Computed values

Task: estimate the r²SCAN result for Sr3Ca4Sn3N2 (space group Cmmm).
Answer: electric field gradient V_zz at N 1.48 ×10²¹ V/m², η_Q(N) 0.12, absolute value of the nuclear quadrupole coupling constant of nitrogen 0.730 MHz and max. NQR freq. (N) 0.570 MHz

Task: estimate the AM05 result for AgSn2Te3 (space group Immm) (+3% uniaxial strain along [010]).
Answer: density of electronic states g(E) within roughly 0.2 eV on either side of the Fermi level 0.406 states/eV per atom

Q: What does r²SCAN give for GdBi2O4Cl (space group P4/mmm)?
A: The net spin moment is 0.0 μ_B/atom.

Task: estimate the r2SCAN + spin-orbit coupling result for WMo3S8 (space group P-6m2) (remark: The undoped crystal's own electrons and holes change the coefficient by 10 μV/K or more up to 10¹⁸ per cm³ at 900 K, and the second set's often at heavier doping and lower temperature too. Those values hang on the gap, and on giving electrons and holes the same relaxation time. r2SCAN usually makes a gap too narrow).
Answer: S_undoped(600 K) with DOS scattering 697 uV/K and S_undoped(900 K) with DOS scattering 487 uV/K

Task: estimate the r²SCAN result for Mg2NiRuGe2 (space group Ibam).
Answer: shear elastic modulus 45.0 GPa, Young's modulus of elasticity 118 GPa, Poisson ratio (ν) 0.31, theoretical density 5.96 g/cm³, bulk modulus B 101 GPa and Ranganathan–Ostoja-Starzewski anisotropy index 0.52

Task: estimate the PBEsol result for Ga4AlN4As (space group I-4m2).
Answer: compression modulus 149 GPa

Task: estimate the r²SCAN result for AgAu6Ga2 (space group Amm2).
Answer: heat of formation 0.0 eV per atom

Q: What does r2SCAN+D3(BJ)-ATM give for perfluoromethane phase II (at 2 GPa)?
A: The volume per atom is 11 Å³/atom.
Measurements on CF4 (C2/c) at ambient pressure find a volume of 13.32 Å³/atom (diffraction).